r2SCAN run on orthorhombic In2GaAlP4 (Pmm2) finished: wavenumber of the lowest-lying optical phonon at the Brillouin zone centre (negative if imaginary) = 62.35 cm-1, average κL at 300 K = 30.80 W m-1 K-1, Tr(κL)/3 at 300 K with zero isotopic mass variance = 31.19 W m-1 K-1
PBEsol run on monoclinic TaMo5 (P2/m), +2% uniaxial strain along [100] (remark: doubtful: it relaxed to a cell whose proportions differ from the given one's by over 8%) finished: wavenumber of the lowest-lying optical phonon at the Brillouin zone centre (negative if imaginary) = 159.4 cm-1
HSE06+D3(BJ) run on monoclinic InAl2S3 (C2/m) finished: wavenumber of the lowest-lying optical phonon at the Brillouin zone centre (negative if imaginary) = 61.22 cm-1
PBEsol run on rhombohedral Pd5Ge (R32), on the lattice of Pd5Sn finished: wavenumber of the lowest-lying optical phonon at the Brillouin zone centre (negative if imaginary) = 17.34 cm-1
r2SCAN run on tetragonal HfSiO4 (I41/amd), +1.5% shear strain between [110] and [001] finished: wavenumber of the lowest-lying optical phonon at the Brillouin zone centre (negative if imaginary) = 146.0 cm-1, average κL at 300 K = 19.34 W m-1 K-1, κL perpendicular to c at 300 K = 18.72 W m-1 K-1, lattice thermal conductivity parallel to c (300 K) = 20.60 W m-1 K-1, Tr(κL)/3 at 300 K with zero isotopic mass variance = 19.47 W m-1 K-1; vs expt.: unstrained HfSiO4 (I41/amd): thermal conductivity = 11 W/(m K) (polycrystal, 295 K), thermal conductivity = 13.3 W/(m K) (polycrystal, 97.6% dense, 303 K, laser flash and hot disk)
r2SCAN run on monoclinic KBr2 (C2/m) finished: wavenumber of the lowest-lying optical phonon at the Brillouin zone centre (negative if imaginary) = 30.54 cm-1
r2SCAN run on trigonal Ba3SrNb2O9 (P-3m1), -3% biaxial strain in the (10-10) plane finished: wavenumber of the lowest-lying optical phonon at the Brillouin zone centre (negative if imaginary) = -115.7 cm-1
PET-MAD-S 1.6 (machine-learned potential) run on rhombohedral Mg2Zn3Se4Te (R3m) finished: wavenumber of the lowest-lying optical phonon at the Brillouin zone centre (negative if imaginary) = 31.68 cm-1, average κL at 300 K = 9.324 W m-1 K-1, κL perpendicular to c at 300 K = 10.80 W m-1 K-1, lattice thermal conductivity parallel to c (300 K) = 6.377 W m-1 K-1, Tr(κL)/3 at 300 K with zero isotopic mass variance = 9.789 W m-1 K-1
r2SCAN run on tetragonal Pb6CdS7 (I4/mmm) finished: wavenumber of the lowest-lying optical phonon at the Brillouin zone centre (negative if imaginary) = -64.84 cm-1
PBEsol run on cubic RuRh7 (Fm-3m) finished: wavenumber of the lowest-lying optical phonon at the Brillouin zone centre (negative if imaginary) = 130.7 cm-1, electron-phonon coupling strength λ = 0.394, electron mean free path λ (300 K) = 6.733 nm
HSE06 run on trigonal InGa5P3Sb3 (P3m1) finished: wavenumber of the lowest-lying optical phonon at the Brillouin zone centre (negative if imaginary) = 30.46 cm-1
r2SCAN+D4 run on InAsS4 (I-4) finished: wavenumber of the lowest-lying optical phonon at the Brillouin zone centre (negative if imaginary) = 78.72 cm-1, mean high-frequency relative permittivity = 5.429, direction-averaged n(0) = 2.330, birefringence Δn (ne − no) = 0.067
PBEsol run on LaBrClI (Pm), +1.12% shear strain between [100] and [010] finished: wavenumber of the lowest-lying optical phonon at the Brillouin zone centre (negative if imaginary) = 62.48 cm-1
optB88-vdW run on orthorhombic SnPb3STeSe2 (Pmm2), +2% uniaxial strain along [100] finished: wavenumber of the lowest-lying optical phonon at the Brillouin zone centre (negative if imaginary) = -37.75 cm-1
PBEsol run on cubic CoN (F-43m), -1.5% uniaxial strain along [110] finished: wavenumber of the lowest-lying optical phonon at the Brillouin zone centre (negative if imaginary) = 636.2 cm-1
PET-OMAD-S+D3(BJ) (machine-learned potential) run on NOBrF4 (I4cm), at 3 GPa finished: wavenumber of the lowest-lying optical phonon at the Brillouin zone centre (negative if imaginary) = 84.62 cm-1
PBEsol run on KNO3 (R32) finished: wavenumber of the lowest-lying optical phonon at the Brillouin zone centre (negative if imaginary) = -50.13 cm-1
LDA run on rhombohedral ordered Sr0.5Ca0.5Br (R-3m) finished: wavenumber of the lowest-lying optical phonon at the Brillouin zone centre (negative if imaginary) = -32.52 cm-1
SevenNet-0 (machine-learned potential) run on rhombohedral Rb4SnP2 (R-3m) finished: wavenumber of the lowest-lying optical phonon at the Brillouin zone centre (negative if imaginary) = -60.68 cm-1
HSE03 run on cubic WCu3 (Pm-3m) (remark: doubtful) finished: wavenumber of the lowest-lying optical phonon at the Brillouin zone centre (negative if imaginary) = 124.1 cm-1
PBEsol run on Zn5Ga2S8 (I-4m2) finished: wavenumber of the lowest-lying optical phonon at the Brillouin zone centre (negative if imaginary) = 62.97 cm-1, mean high-frequency relative permittivity = 6.245, average κL at 300 K = 13.02 W m-1 K-1, κL perpendicular to c at 300 K = 12.50 W m-1 K-1, lattice thermal conductivity parallel to c (300 K) = 14.06 W m-1 K-1, Tr(κL)/3 at 300 K with zero isotopic mass variance = 13.51 W m-1 K-1
HSE06 run on orthorhombic InGa3PSb3 (Pmm2) finished: wavenumber of the lowest-lying optical phonon at the Brillouin zone centre (negative if imaginary) = 41.87 cm-1
PET-OMat-S (machine-learned potential) run on LaAgCdSb2 (P3m1) finished: wavenumber of the lowest-lying optical phonon at the Brillouin zone centre (negative if imaginary) = 39.72 cm-1
SG4 run on cubic GaAs, +1.2% uniaxial strain along [111] finished: wavenumber of the lowest-lying optical phonon at the Brillouin zone centre (negative if imaginary) = 259.5 cm-1